| crystal | symmetry | case | functional | volume [Å^3/atom] | lab value |
|---|---|---|---|---|---|
| Hf-Ni-Be compound HfNiBe | Pnma | - | DFT (PBEsol) | 12.9 | - |
| rock-salt lanthanum monosulfide | Fm$\bar{3}$m | - | PET-OMat-S (machine-learned potential) | 25.4 | volume 24.24 Å³/atom (diffraction) |
| palladium magnesium fluoride PdMgF$_6$ | R$\bar{3}$ | - | DFT (PBEsol) | 12.1 | volume 12.06 Å³/atom (diffraction) |
| strontium gold silicide SrAu$_2$Si$_2$ | P4/nmm | - | DFT (r2SCAN) | 19.9 | SrAu2Si2 (I4/mmm): volume 19.36 Å³/atom (diffraction) |
| Sc-Mg compound ScMg$_2$ | Fd$\bar{3}$m | - | DFT (r2SCAN) | 23.4 | - |
| Ca$_3$NSb | Pm$\bar{3}$m | -0.8% uniaxial strain along [001] | DFT (LDA) | 21.3 | unstrained Ca3NSb (Pm-3m): volume 22.87 Å³/atom (diffraction) |
| OsO2 | P42/mnm | - | DFT (PBEsol) | 10.6 | volume 10.75 Å³/atom (diffraction) |
| FePBr$_8$ | F$\bar{4}$3m | - | DFT (PBE) | 44.6 | - |
| sodium lutetium chromium oxide NaLuCr$_2$O$_8$ | I$\bar{4}$m2 | - | DFT (r2SCAN) | 12.7 | - |
| ZrNbCN | P3m1 | - | DFT (PBE) | 11.7 | - |
| TlSnCl3 | Cmc21 | - | r2SCAN+rVV10 | 29.4 | - |
| alpha-MoB2 | P6/mmm | - | DFT (PBEsol) | 8.6 | volume 8.27 Å³/atom (diffraction) |
| rock-salt tin antimonide | Fm$\bar{3}$m | - | MS2 | 27.8 | volume 28.79 Å³/atom (diffraction) |
| Ga2SiAs2 | Imm2 | - | DFT (r2SCAN) | 22.2 | - |
| GeH$_3$AsO$_6$ | P6$_3$ | - | DFT (r2SCAN) | 9.0 | - |
| yttrium palladium telluride Y$_2$PdTe$_2$ | P$\bar{4}$m2 | - | r2SCAN+rVV10 | 25.7 | - |
| BaMnCl6 | R-3 | - | DFT (PBE) | 26.8 | - |
| cesium silver cerium chloride Cs$_2$AgCeCl$_6$ | Fm$\bar{3}$m | - | r2SCAN+rVV10 | 31.7 | - |
| zirconium cobalt phosphide Zr$_2$CoP | Pmmn | - | DFT (r2SCAN) | 16.5 | - |
| copper chromium diselenide | R3m | - | DFT (r2SCAN) | 19.1 | volume 18.89 Å³/atom (diffraction) |
| U4FeSi3 | Pm | - | DFT (r2SCAN) | 21.1 | - |
| zinc-blende ZnSe | F-43m | +2% biaxial strain in the (111) plane | DFT (PBE) | 24.4 | unstrained ZnSe (F-43m): volume 22.55 Å³/atom (diffraction) |
| wurtzite-derived beryllium silicon nitride | - | - | DFT (r2SCAN) | 8.3 | volume 8.36 Å³/atom (diffraction) |
| alpha-quartz germanium dioxide | - | - | PET-OMAD-S (machine-learned potential) | 13.6 | volume 13.53 Å³/atom (diffraction) |